Calculated properties

tantalum molybdenum nitride TaMoN₂ in P6̄m2 | DFT-LDA | DOS within ~0.2 eV of EF: 0.377 states/eV per atom
YIrGa intermetallic in Pnma | r2SCAN meta-GGA | net magnetic moment μ: 0.00 μB per atom
cesium cadmium chloride Cs₃CdCl₅ in I4/mcm | r2SCAN+rVV10 | ρ_calc: 3.69 g/cc | E_hull (compound itself excluded from the hull): 28 meV/atom | cohesive energy Ec: 3.19 eV per atom
silver magnesium platinum oxide AgMgPtO₄ in Imma | r2SCAN meta-GGA | ρ_calc: 7.56 g/cc | E_hull (compound itself excluded from the hull): 131 meV/atom | cohesive energy Ec: 4.16 eV per atom
potassium cobalt arsenide KCo₂As₂ in I4/mmm | r2SCAN+rVV10 | volume: 18.7 Å³ per atom
thallium silver iron fluoride Tl₂AgFeF₆ in Fm3̄m | r2SCAN+rVV10 | maximum magnetic moment on an individual atom: 3.97 μB | saturation magnetisation μ_0M_s: 0.00 T | energy of the lowest non-ferromagnetic order relative to the ferromagnetic state: -12 meV per magnetic atom
scheelite SrWO₄ | DFT (PBEsol) | electron band mass: 2.92 m_e
Na7LiSe4 in P-43m | DFT (PBEsol) | volume: 25.0 Å³ per atom
K₂Ca(CO₃)₂ in R3̄m | r2SCAN+rVV10 | rigidity modulus: 24 GPa | elastic modulus (E): 63 GPa
TiGeSi in F222, neutral point defect V(Ti) (next to 6 Ge and 4 Si), 36-atom cell | DFT (PBEsol) | DOS within ~0.4 eV of EF: 0.428 states/eV per atom
LiMn3O4 in Immm, double counting: fixed, kelvin: 600 | PBEsol+DMFT at 600 K with a fixed double counting | DMFT magnetic-ion character of the band-edge states (lesser of the two edge values, 0 if there is no gap or a broad band defines it): 0.0 %
bismuth gallium chloride BiGaCl₄ in Cm | HSE06 hybrid DFT | calculated direct gap Eg^dir: 2.69 eV
SrLa₄Sb₄Se in I4/mmm | r2SCAN meta-GGA | ρ_calc: 5.80 g/cc | E_hull (compound itself excluded from the hull): 24 meV/atom | cohesive energy Ec: 4.70 eV per atom | Fermi-level density of states: 0.023 per eV per atom
orthorhombic SrPbO3 in Pnma | HSE06 hybrid DFT | calculated direct gap Eg^dir: 1.38 eV | calculated electronic band gap Eg with SOC included: 1.36 eV [measured: band gap = 1.76 eV (optical)]
CuGaGe2N4 in I-4 | r2SCANh | calculated direct gap Eg^dir: 1.62 eV | ρ_calc: 6.30 g/cc | E_hull (compound itself excluded from the hull): 59 meV/atom
rock-salt CsCl in Fm-3m | DFT (PBE) | calculated minimum direct energy gap: 4.743 eV [measured: CsCl (Pm-3m): band gap = 8.3 eV]
AgHgPS4 in Pc | r2SCAN meta-GGA | ρ_calc: 4.97 g/cc | E_hull (compound itself excluded from the hull): -5 meV/atom | cohesive energy Ec: 2.92 eV per atom
2H-PbI₂ | DD-r2SCANH with spin-orbit coupling | bandgap difference (lowest direct − fundamental, DD-r2SCANH): 0.00 eV
MgCdSi₂As₄ in Pc | r2SCAN, of the electrons alone, at long wavelengths | optical anisotropy Δn: 0.055 | RI: 3.113
Ca₃Ag₃SbPAs in P6̄, +1% biaxial strain in the (0001) plane | rSCAN | calculated Eg: 0.00 eV
potassium lead fluoride KPbF₃ in R3c | HSE06 hybrid DFT | calculated direct gap Eg^dir: 5.74 eV
SrMg₄Ga intermetallic in Cmcm | r2SCAN meta-GGA | volume: 25.1 Å³ per atom
LuIrAl intermetallic in Pnma | DFT (PBE) | ρ_calc: 11.74 g/cc | E_hull (compound itself excluded from the hull): -107 meV/atom | cohesive energy Ec: 5.94 eV per atom | Fermi-level density of states: 0.54 per eV per atom
barium nickel niobium oxide Ba₂NiNbO₆ in R3̄m | r2SCAN+U | maximum magnetic moment on an individual atom: 1.72 μB | saturation magnetisation μ_0M_s: 0.00 T | energy of the lowest non-ferromagnetic order relative to the ferromagnetic state: -1 meV per magnetic atom